Simulation summary

formula	symmetry	case	theory	remark	result	expt.
Cmcm YGe(010) on Pm-3m BaZrO3(110)	-	-	r2SCAN+rVV10	this method failed a lab check: work of separation	separation work 1.43 J m-2	-
Ru12Sc2P7	P-6	-	r²SCAN	-	formation enthalpy -0.8 eV/atom	-
M-type TaYO4	-	+3% uniaxial strain along [100]	PET-OMAD-S (machine-learned potential)	without LO-TO splitting	highest-frequency Γ mode without LO–TO splitting 790 1/cm	unstrained TaYO4 (C2/c): highest zone-centre phonon = 825 cm⁻¹ (powder, Raman at room temperature)
TaTe2H	R3m	-	rVV10	doubtful	hole effective mass m_h* harmonically averaged over directions 0.902 m₀	-
MgNaRbCl4	I4mm	-	r²SCAN	-	average volume per atom 27 Å3/atom	-
L12 Pt3Ag	Pm-3m	(110) surface, ending in PtAg over 2 Pt	r²SCAN	-	work function 4.9 eV	-
FeCoLa2O6	R-3	-	r2SCAN+U	-	net magnetic moment μ 0.5 μB/atom	-
CoGa/Si(111) interface	-	-	r2SCAN with HSE06 band edges	this method failed its lab check	E_c − E_F at the interface 0.48 eV; E_F − E_v at the interface 0.64 eV	-
NiHf2AsP	P63/mmc	-	r²SCAN	-	average volume per atom 16 Å3/atom	-
AgAlO2	P63/mmc	electrons	HSE06 + SOC	-	thermoelectric power at 300 K and a carrier density of 1e+18 cm⁻³ -438 μV K⁻¹; thermoelectric power at 300 K and a carrier density of 1e+19 cm⁻³ -245 μV K⁻¹; thermoelectric power at 300 K and a carrier density of 1e+20 cm⁻³ -90 μV K⁻¹	-
PdIrRhFe	P4mm	-	r²SCAN	-	average volume of iron atoms by Bader partitioning 10.0 Å³; average volume of rhodium atoms by Bader partitioning 14.1 Å³; average volume of iridium atoms by Bader partitioning 15.9 Å³; average volume of palladium atoms by Bader partitioning 15.5 Å³	-
Lu2BaO4	Cmcm	-	r²SCAN	-	lowest zone-centre optic mode frequency (negative when imaginary) 47.04 1/cm; lattice thermal conductivity at 300 K, averaged over x, y and z 7.566 W/mK; directionally averaged lattice thermal conductivity at 300 K without isotope scattering 7.585 W/mK	-
Nb2Cd2O7	Ima2	-	r²SCAN	-	minimum Nb–O interatomic distance 1.89 Å; minimum Cd–O interatomic distance 2.25 Å	-
a-O66.67Ti33.33	-	Co_i center	HSE06	this method missed its lab check; a learned potential made the glass	σ of the vertical level E − E_V over sites, q = +3 → +2 0.15 eV; σ of the vertical level E − E_V over sites, q = +2 → +3 0.23 eV; σ of the vertical level E − E_V over sites, q = +1 → +2 0.09 eV	-
Ga3Ce3Ge2O10S3	P-62c	-	r2SCAN0	-	net magnetic moment μ 0.1 μB/atom	-
SnZrO4	Cmmm	temperature: 300, mass of: Sn, mass: 91.2	Boltzmann equation in PET-MAD, on a structure that the potential relaxed and DFT didn't, with Sn's mass set to 91.2	-	relative coherence contribution to the lattice thermal conductivity at 300 K (BTE, machine-learned potential, mass of one element modified) 1.03 %; four-phonon scattering fraction for heat-carrying phonons at 300 K (BTE, MLIP, one element's mass changed) 4.8 %; κ-weighted median phonon MFP at 300 K with mass substitution on one element (Boltzmann transport, ML force field) 52.7 nm; a-axis lattice thermal conductivity at 300 K (BTE, machine-learned potential, atomic mass of one element modified) 22.56 W/mK; lattice thermal conductivity along the b axis at 300 K from the Boltzmann transport equation using a machine-learning potential with the atomic mass of one element changed 26.01 W/mK; MLIP-based κ_ph parallel to c at 300 K from the Peierls–Boltzmann equation, with one element assigned a different atomic mass 40.46 W/mK	-
Al3Ga2Hf2	C2/m	-	r²SCAN	-	Hf 5d orbital occupancy per atom 3.3; occupied Hf 5d band center relative to the Fermi level -2.35 eV; Ga 4s orbital occupancy per atom 1.0; occupied Ga 4s band center relative to the Fermi level -7.43 eV; Ga 4p orbital occupancy per atom 2.4; occupied Ga 4p band center relative to the Fermi level -3.63 eV	-
Sn2PO4Cl	Cmcm	-	the RPA on a reaction (on r2SCAN's orbitals)	-	RPA average voltage vs. Li down to 1.5 V 2.60 V	-
monoclinic ZnAs2	-	-	HSE06	-	theoretical VBM–CBM gap 1.0 eV	band gap = 1.05 eV (monoclinic, exciton optical spectroscopy)
NdCrSe3	Pnma	-	r²SCAN	-	vertical energy gap from the conduction band edge to the next band up 0.54 eV; minimum splitting between the top two valence bands near the VBM 0.00 eV; hole effective mass in the lightest direction 0.28 m₀; m_h* along the heaviest direction 2.38 m₀; depth of the highest opposite-spin valence state below the valence band maximum 0.00 eV; splitting between the top two valence bands at the VBM 0.24 eV	-
V3WMo	C2/m	-	r²SCAN	-	incompressibility 232 GPa	-
Zn12Au7La2	P-3	-	r²SCAN	-	avg. Bader charge (La) 1.66 e; avg. Bader charge (Au) -1.10 e; avg. Bader charge (Zn) 0.36 e	-
Pt2TmSi2(101) slab	I4/mmm	Pt termination above Si	r²SCAN	-	work function 5.0 eV	-
AuLaNaSb	F-43m	-	PBEsol	doubtful: the gap is so narrow that the bands may be inverted	electron band mass 0.15 m₀	-
Ga2PbBr6	R3	-1.5% biaxial strain in the (0001) plane	rVV10	-	average volume per atom 32 Å3/atom	-
Pt3PdCa2Ge4	P-4m2	-	r²SCAN	-	real permittivity ε′ at 633 nm -12; imaginary relative permittivity (2nk) at 633 nm 13	-
Sn5BiTe4	I4/mmm	-	r2SCAN+rVV10	-	imaginary dielectric function ε_2 (interband only) at 3 eV 11; imaginary dielectric function ε_2 (interband only) at 5 eV 1.9	-
Ba2ZrMoO6	I4/mmm	-	r2SCAN+U and HSE06	-	electronic dielectric constant 5.10; ionic contribution to the dielectric constant 27.7; real part of the refractive index 2.26; refractive index anisotropy (Δn) 0.007; normal-incidence reflectivity from ε_∞ 0.149; electronic polarisability 19.6 Å³ per formula unit	-
AlTiFe2	P4/mmm	-	r²SCAN	-	EFG V_zz (Fe) -0.89 ×10²¹ V/m²; iron electric field gradient (EFG) asymmetry parameter 0.00; EFG V_zz (Ti) 1.39 ×10²¹ V/m²; titanium electric field gradient (EFG) asymmetry parameter 0.00; absolute value of eQV_zz/h at the titanium nucleus 8.32 MHz; highest Ti NQR frequency 1.78 MHz	-
Ruddlesden-Popper Sr2TiO4	I4/mmm	interstitial H	r2SCAN with HSE06 band edges	further charges may be stable	(+/-) CTL above the VBM 3.42 eV; (+/-) CTL below the CBM 0.10 eV	-
HfGaGe	Cmcm	-	r²SCAN	-	theoretical VBM–CBM gap 0.0 eV	-
HgNa2F4	I41/amd	-	r²SCAN	-	formation enthalpy -2.4 eV/atom	-